Calculated properties

1. orthorhombic BaPd2Al (No. 59): DFT (PBEsol) volume 23 Å³/atom
2. hexagonal MoS2 (No. 187), hole transport: r2SCAN + SOC Seebeck coefficient at 600 K (doping 1e+18 per cm³) 588 μV/K, Seebeck coefficient at 600 K (doping 1e+19 per cm³) 391 μV/K, Seebeck coefficient at 600 K (doping 1e+20 per cm³) 201 μV/K, Seebeck coefficient at 600 K (doping 1e+21 per cm³) 76 μV/K
3. cinnabar (HgS) (No. 152): r2SCAN+rVV10 volume 24 Å³/atom; vs lab value: volume = 23.55 Å³/atom (diffraction)
4. Au6InSn (I4/mmm): DFT (r2SCAN) colour CIELAB (L*) 86, colour CIELAB (a*) 3, colour CIELAB (b*) 5, colour CIELAB (C*) 6